Computed values

crystal & space group & case & theory & remark & result & measured \\
\hline
ZnCu₂Ca & P6₃/mmc, No. 194 & - & r2SCAN meta-GGA & metallic, and in good metals electrons carry most of the heat & K/G 2.22; longitudinal elastic wave velocity (vl) 4.26 km s⁻¹; transverse speed of sound 2.26 km s⁻¹; average elastic wave velocity vm 2.53 km s⁻¹; Debye characteristic temperature 284 K; amorphous limit of the lattice thermal conductivity 0.69 W/(m K) & - \\
ZnCdTeSe & R3m, No. 160 & - & r2SCAN+rVV10 & - & volume per atom 28.2 A^3/atom & - \\
ZnGa2GeN4 & Cmc21 & - & r2SCAN meta-GGA & - & calculated smallest direct band-gap energy Eg,dir 1.97 eV & ZnGa2GeN4 (alloy, P63mc): band gap = 3.02 eV \\
InGaSn3 & P21/m & - & r2SCAN meta-GGA & metallic, and in good metals electrons carry most of the heat & K/G 5.33; longitudinal elastic wave velocity (vl) 2.72 km s⁻¹; transverse speed of sound 1.05 km s⁻¹; average elastic wave velocity vm 1.20 km s⁻¹; Debye characteristic temperature 119 K; amorphous limit of the lattice thermal conductivity 0.30 W/(m K) & - \\
Rb2RhNp3O12 & P-1 & - & r2SCAN meta-GGA & - & effective mass mn* for electrons 14° away from [011̄] 1.2 m_0; conduction-band effective mass at 18° to the b direction 7.8 m_0 & - \\
ZnRbPO₄ & P2₁, No. 4 & - & r2SCAN meta-GGA & signs depend on the cell's orientation & piezoelectric charge coefficient d14 2.0 pC/N; piezoelectric charge coefficient d16 -6.6 pC/N; piezoelectric charge coefficient d21 -2.0 pC/N; piezoelectric charge coefficient d22 5.0 pC/N; piezoelectric charge coefficient d23 1.3 pC/N; piezoelectric charge coefficient d25 2.3 pC/N & - \\
Ga₂Zr & P6/mmm, No. 191 & +1.5% [0001]/[112̄0] shear strain & GGA-PBEsol & - & lowest optical phonon frequency at Γ (imaginary shown as negative) 17.76 cm^-1 & - \\
In12Ga3Sn & Pmmm & - & r2SCAN meta-GGA & - & DOS(EF) 0.44 per eV per atom & - \\
Lu₂NO & R3̄m, No. 166 & - & BEEF-vdW & - & E_f -2.30 eV atom⁻¹ & - \\
a-ZrO₂ with an Ir₃Al overlayer & - & - & r2SCAN with HSE06 band edges & a learned potential made the glass; doubtful & Schottky barrier height for holes 3.377 eV & - \\
KCaHF2 & P4/mmm & - & r2SCAN meta-GGA & - & CBM effective mass 0.88 m_0 & - \\
Ti₂ScN₂ & Immm, No. 71 & - & GGA-PBEsol & - & volume per atom 12.1 A^3/atom & - \\
LaSi₃N₅ & P2₁2₁2₁, No. 19 & - & r2SCAN meta-GGA & - & per-axis rms displacement of La atoms from equilibrium at 298 K 0.069 Å; per-axis rms displacement of Si atoms from equilibrium at 298 K 0.054 Å; per-axis rms displacement of N atoms from equilibrium at 298 K 0.070 Å & - \\
SrSbSe₂F & P4/nmm, No. 129 & p-type transport & HSE06 + SOC & - & 600 K Seebeck coefficient when doped to 1e+19 carriers per cubic centimeter 45 uV/K; 600 K Seebeck coefficient when doped to 1e+20 carriers per cubic centimeter 67 uV/K & - \\
Ga₃Au₂La₃ & Cmcm, No. 63 & - & r2SCAN meta-GGA & - & ωp 2.56 eV; Fermi-surface rms average of vF 2.89 ×10⁵ m/s; ρ0λ product 23.5 ×10⁻¹⁶ Ω m²; smallest intraband plasma frequency 1.99 eV; maximum Drude plasma frequency 3.23 eV; ρλ product along the best axis 16.3 ×10⁻¹⁶ Ω m² & - \\
α-ZrNCl & Pmmn & sheet, 1 layer & r2SCAN+rVV10 & - & cleavage energy 0.22 J/m^2 & - \\